We ran r2SCAN meta-GGA on CaGd₂O₄ (space group Cmcm) and found that its shear modulus μ is 37.0 GPa, its modulus of elasticity is 101 GPa, its transverse contraction ratio is 0.36, its mass per unit volume is 6.76 g/cm^3, its modulus of hydrostatic compression is 121 GPa and its universal anisotropy index A^U is 10.
Experiment gives unstrained TaS2 (Fmm2) a volume of 35.06 Å³/atom (diffraction). We ran r2SCAN+D3(BJ) on 1T-TaS₂ (uniaxial [11-20] strain of +2%) and found that its volume per atom is 19.5 Å³/atom.
Measurements on RbPb2Br5 (I4/mcm) find a = 8.43, c = 14.5 Å (K3_4). When RbPb2Br5 (space group I4/mcm) is calculated with HSE06 hybrid DFT, the lattice constant a is 8.510 Å and the unit cell dimension c is 15.258 Å.
We ran r2SCAN meta-GGA on the YCuAs₂(1 0 0) surface (space group I4/mmm) (7.7-Å-thick slab) and found that its E_surf is 1.14 J/m².
We ran r2SCAN meta-GGA on Na₃Mg₂TaO₆ (space group C2/m) and found that its magnitude of e²qQ/h at the Ta site is 1010 MHz and its frequency of the uppermost Ta NQR line is 216 MHz.
When LaCuP (space group I4₁md) is calculated with r2SCAN meta-GGA, the ΔE_f is -1.11 eV atom⁻¹.
When Sc2TiN3 (space group P-3m1) (spin-orbit: if heavy) is calculated with anisotropic Eliashberg theory in r2SCAN, the r2SCAN superconducting critical temperature from the anisotropic Eliashberg equations with any spin–orbit coupling (SOC) correction applied is 0.4 K.
We ran r2SCAN meta-GGA on Ti₂CoIr₂PdAl₂ (space group P-4m2) and found that its ω_p is 3.52 eV, its √⟨v_F²⟩ is 3.90 ×10⁵ m/s, its ρ_0 × λ is 15.7 ×10⁻¹⁶ Ω m², its minimum plasma energy ħω_p is 3.37 eV, its max. plasma freq. is 3.80 eV and its ρλ product along the best axis is 14.4 ×10⁻¹⁶ Ω m².